First-principles data

| formula | space group | theory | result | observed |
|---|---|---|---|---|
| YRh4Ag | F-43m, No. 216 | DFT-r2SCAN | plasma frequency 4.62 eV; rms Fermi velocity 3.46 ×10⁵ m/s; resistivity times mean free path 8.94 ×10⁻¹⁶ Ω m² | - |
| PdSnSe4 | P2/m, No. 10 | r2SCAN+rVV10 | plasma frequency 1.11 eV; rms Fermi velocity 3.27 ×10⁵ m/s; resistivity times mean free path 140 ×10⁻¹⁶ Ω m²; lowest plasma frequency 0.76 eV; highest plasma frequency 1.42 eV; resistivity times mean free path along best axis 89.7 ×10⁻¹⁶ Ω m² | - |
| fluorite-type NiSi2 | - | DFT-r2SCAN | plasma frequency 5.46 eV; rms Fermi velocity 7.34 ×10⁵ m/s; resistivity times mean free path 13.6 ×10⁻¹⁶ Ω m² | plasma energy 4.6 eV (Drude fit to optical constants) |
| La4MgIn3 | I4/mmm, No. 139 | DFT-r2SCAN | plasma frequency 2.45 eV; rms Fermi velocity 2.83 ×10⁵ m/s; resistivity times mean free path 27.0 ×10⁻¹⁶ Ω m²; lowest plasma frequency 2.43 eV; highest plasma frequency 2.49 eV; resistivity times mean free path along best axis 26.1 ×10⁻¹⁶ Ω m² | - |
| Pd6Zn2Si | P-62m, No. 189 | DFT-r2SCAN | plasma frequency 5.63 eV; rms Fermi velocity 6.79 ×10⁵ m/s; resistivity times mean free path 11.8 ×10⁻¹⁶ Ω m²; lowest plasma frequency 5.22 eV; highest plasma frequency 5.83 eV; resistivity times mean free path along best axis 11.5 ×10⁻¹⁶ Ω m² | - |
| Nb2Zn3Al3 | Pmmm, No. 47 | DFT-r2SCAN | plasma frequency 4.84 eV; rms Fermi velocity 7.27 ×10⁵ m/s; resistivity times mean free path 16.9 ×10⁻¹⁶ Ω m²; lowest plasma frequency 4.78 eV; highest plasma frequency 4.96 eV; resistivity times mean free path along best axis 16.2 ×10⁻¹⁶ Ω m² | - |
| ScZr2Sn | Cmcm, No. 63 | DFT-r2SCAN | plasma frequency 2.05 eV; rms Fermi velocity 3.13 ×10⁵ m/s; resistivity times mean free path 39.6 ×10⁻¹⁶ Ω m²; lowest plasma frequency 0.99 eV; highest plasma frequency 2.71 eV; resistivity times mean free path along best axis 24.8 ×10⁻¹⁶ Ω m² | - |
| Sr6Zn5Al | Cmmm, No. 65 | DFT-r2SCAN | plasma frequency 3.66 eV; rms Fermi velocity 4.74 ×10⁵ m/s; resistivity times mean free path 19.5 ×10⁻¹⁶ Ω m²; lowest plasma frequency 3.54 eV; highest plasma frequency 3.76 eV; resistivity times mean free path along best axis 18.1 ×10⁻¹⁶ Ω m² | - |
| Zn7Ga | I4/mmm | DFT-r2SCAN | plasma frequency 10.99 eV; rms Fermi velocity 15.5 ×10⁵ m/s; resistivity times mean free path 6.40 ×10⁻¹⁶ Ω m²; lowest plasma frequency 10.82 eV; highest plasma frequency 11.08 eV; resistivity times mean free path along best axis 6.34 ×10⁻¹⁶ Ω m² | - |
| Sc2TiAl | P4/mmm, No. 123 | DFT-r2SCAN | plasma frequency 3.09 eV; rms Fermi velocity 3.51 ×10⁵ m/s; resistivity times mean free path 18.7 ×10⁻¹⁶ Ω m²; lowest plasma frequency 2.84 eV; highest plasma frequency 3.54 eV; resistivity times mean free path along best axis 14.0 ×10⁻¹⁶ Ω m² | - |
| PuPtIn | P-62m, No. 189 | DFT-r2SCAN | plasma frequency 1.73 eV; rms Fermi velocity 1.60 ×10⁵ m/s; resistivity times mean free path 30.5 ×10⁻¹⁶ Ω m²; lowest plasma frequency 1.42 eV; highest plasma frequency 2.21 eV; resistivity times mean free path along best axis 20.6 ×10⁻¹⁶ Ω m² | - |
| BaPtGa4 | Pmma, No. 51 | DFT-r2SCAN | plasma frequency 4.03 eV; rms Fermi velocity 6.98 ×10⁵ m/s; resistivity times mean free path 22.1 ×10⁻¹⁶ Ω m²; lowest plasma frequency 3.80 eV; highest plasma frequency 4.32 eV; resistivity times mean free path along best axis 20.3 ×10⁻¹⁶ Ω m² | - |
| BaSrPtGe | R3m, No. 160 | r2SCAN+rVV10 | plasma frequency 2.44 eV; rms Fermi velocity 4.34 ×10⁵ m/s; resistivity times mean free path 43.8 ×10⁻¹⁶ Ω m²; lowest plasma frequency 0.61 eV; highest plasma frequency 2.96 eV; resistivity times mean free path along best axis 30.8 ×10⁻¹⁶ Ω m² | - |
| ZrCoGe3 | Cmmm, No. 65 | DFT-r2SCAN | plasma frequency 3.51 eV; rms Fermi velocity 5.13 ×10⁵ m/s; resistivity times mean free path 21.5 ×10⁻¹⁶ Ω m²; lowest plasma frequency 2.20 eV; highest plasma frequency 4.14 eV; resistivity times mean free path along best axis 15.1 ×10⁻¹⁶ Ω m² | - |
| Y3Zn9Ge2 | Immm, No. 71 | DFT-r2SCAN | plasma frequency 3.83 eV; rms Fermi velocity 5.85 ×10⁵ m/s; resistivity times mean free path 20.8 ×10⁻¹⁶ Ω m²; lowest plasma frequency 3.30 eV; highest plasma frequency 4.58 eV; resistivity times mean free path along best axis 15.1 ×10⁻¹⁶ Ω m² | - |
| CoNi8 | I4/mmm | DFT-r2SCAN | plasma frequency 6.65 eV; rms Fermi velocity 4.74 ×10⁵ m/s; resistivity times mean free path 7.09 ×10⁻¹⁶ Ω m²; lowest plasma frequency 6.54 eV; highest plasma frequency 6.71 eV; resistivity times mean free path along best axis 6.97 ×10⁻¹⁶ Ω m² | - |
| Y2NiAlSi | Imm2, No. 44 | DFT-r2SCAN | plasma frequency 3.38 eV; rms Fermi velocity 3.88 ×10⁵ m/s; resistivity times mean free path 19.2 ×10⁻¹⁶ Ω m²; lowest plasma frequency 2.06 eV; highest plasma frequency 4.23 eV; resistivity times mean free path along best axis 14.7 ×10⁻¹⁶ Ω m² | - |
| Hf4Fe3Cu | P4/mmm | DFT-r2SCAN | plasma frequency 3.63 eV; rms Fermi velocity 3.85 ×10⁵ m/s; resistivity times mean free path 15.8 ×10⁻¹⁶ Ω m²; lowest plasma frequency 2.63 eV; highest plasma frequency 4.04 eV; resistivity times mean free path along best axis 12.9 ×10⁻¹⁶ Ω m² | - |
| BaIrSb | P2_13, No. 198 | r2SCAN+rVV10 | plasma frequency 2.41 eV; rms Fermi velocity 5.27 ×10⁵ m/s; resistivity times mean free path 45.1 ×10⁻¹⁶ Ω m² | - |
| MgPtCu4 | F-43m, No. 216 | DFT-r2SCAN | plasma frequency 5.78 eV; rms Fermi velocity 6.88 ×10⁵ m/s; resistivity times mean free path 10.6 ×10⁻¹⁶ Ω m² | - |
| La8As4PS3 | R-3m, No. 166 | r2SCAN+rVV10 | plasma frequency 3.91 eV; rms Fermi velocity 7.03 ×10⁵ m/s; resistivity times mean free path 23.2 ×10⁻¹⁶ Ω m²; lowest plasma frequency 3.87 eV; highest plasma frequency 3.97 eV; resistivity times mean free path along best axis 22.9 ×10⁻¹⁶ Ω m² | - |
| MgCoP | P4/nmm, No. 129 | DFT-r2SCAN | plasma frequency 3.46 eV; rms Fermi velocity 3.95 ×10⁵ m/s; resistivity times mean free path 16.5 ×10⁻¹⁶ Ω m²; lowest plasma frequency 2.12 eV; highest plasma frequency 3.97 eV; resistivity times mean free path along best axis 12.6 ×10⁻¹⁶ Ω m² | - |
| Sc4TaIr5 | P4/mmm, No. 123 | DFT-r2SCAN | plasma frequency 4.48 eV; rms Fermi velocity 5.10 ×10⁵ m/s; resistivity times mean free path 13.2 ×10⁻¹⁶ Ω m²; lowest plasma frequency 2.06 eV; highest plasma frequency 5.29 eV; resistivity times mean free path along best axis 9.58 ×10⁻¹⁶ Ω m² | - |
| Zr2NiIr3Si4 | P-4m2, No. 115 | DFT-r2SCAN | plasma frequency 3.86 eV; rms Fermi velocity 4.57 ×10⁵ m/s; resistivity times mean free path 15.7 ×10⁻¹⁶ Ω m²; lowest plasma frequency 3.27 eV; highest plasma frequency 4.12 eV; resistivity times mean free path along best axis 13.7 ×10⁻¹⁶ Ω m² | - |